Calculated properties

When ZnNi16Ca2 (No. 160) is calculated with r2SCAN, the density of states at the Fermi level is 0.96 per eV per atom.
When a Li-for-Sr substitution in double perovskite strontium magnesium tungstate (No. 87) (in the growth regime where the defect forms most readily) is calculated with r²SCAN with HSE06 band edges, the formation energy ΔEf with the Fermi level at the center of the bandgap is 0.99 eV.
We ran r2SCAN on Ir4HfY2Ge3 (No. 115) and found that its unscreened Drude plasma energy is 3.05 eV, its lowest bare plasma energy over all polarisations is 2.46 eV, its lowest plasmon excitation energy is 17.79 eV, its percentage of solar radiation absorbed by an opaque slab is 52 %, its visible light transmittance of a 10 nm film is 30 % and its width of the photon-energy range with hyperbolic dispersion is 0.00 eV.
When Zr2V3Ru (R-3m) is calculated with r2SCAN, the average net Bader charge per Zr atom is 1.20 e, the average net Bader charge per V atom is -0.04 e and the average net Bader charge per Ru atom is -2.28 e.
When ZnTl2K2F6 (No. 12) is calculated with r2SCAN, the effective mass of electrons along the crystallographic a axis is 0.71 m_0, the effective electron mass in the b direction is 0.72 m_0 and the electron effective mass perpendicular to the ab plane is 2.1 m_0.
We ran AM05 on Ti3Pt2PdIn2Al (Amm2) (remark: doubtful: the average over energy may be far from the value at the Fermi level itself, and can even change the other way) and found that its D(E) averaged from about 0.2 eV below to about 0.2 eV above EF is 0.659 states/eV per atom.
We ran r²SCAN+rVV10 on LaCaN (No. 156) and found that its Ca 3d partial density of states at the Fermi level per eV per Ca atom is 0.42, its La 5d partial density of states at the Fermi level per eV per La atom is 0.98, its La 4f partial density of states at the Fermi level per eV per La atom is 0.18 and its N 2p partial density of states at the Fermi level per eV per N atom is 0.12.
We ran r2SCAN on calcite-type GaBO3 (R-3c) and found that its energy above the hull (EAH) is 0.0 meV/atom, its cohesion energy is 5.85 eV/atom and its mass per unit volume is 4.98 g/cm³.
We ran HSE06 + spin-orbit coupling on electrons in CuAu-ordered CuInTe2 (P-4m2) and found that its max. power factor/τ (T = 300 K) is 4.3 ×10¹⁰ W/(m K² s), its max. power factor/τ (T = 600 K) is 12 ×10¹⁰ W/(m K² s) and its max. power factor/τ (T = 900 K) is 26 ×10¹⁰ W/(m K² s).
When GaNi2O4 (No. 227) is calculated with r2SCAN, the magnetization M is 0.43 μB/atom.
We ran HSE06 on Sr5B4TeO14 (No. 128) and found that its optical dielectric constant is 2.98, its refraction index is 1.73, its birefringence magnitude is 0.032, its sub-bandgap reflectance is 0.071 and its electronic polarizability is 28.7 Å³ per formula unit.
When Ba6RuAg (P-31c) is calculated with r2SCAN, the μ0M is 0.021 T and the spin polarization of the density of states at the Fermi level is -5 %.
When ordered Hf0.5Zr0.5O2 (No. 88) is calculated with PBEsol, the calculated largest gap near EF is 4.227 eV and the calculated energy gap between occupied and unoccupied states is 4.227 eV.
When ZnIr3Mg6 (No. 12) is calculated with r2SCAN, the interband contribution to ε2 at 3 eV is 12 and the interband contribution to ε2 at 5 eV is 7.1.
We ran B3LYP on CsCl-type AuY and found that its cell volume per atom is 24.1 Å^3/atom. Experimentally, it has a volume of 22.54 Å³/atom (diffraction).
When a Ho-for-Na substitution in MgNa4TeO6 (No. 5) (2b position, fractional coordinates 0, 0.16, 0.5) is calculated with r²SCAN with HSE06 band edges (remark: further charges may be stable; 4f levels left out), the (0/2+) level relative to the valence band maximum is 3.44 eV and the (0/2+) level's depth below the conduction band minimum is 1.16 eV.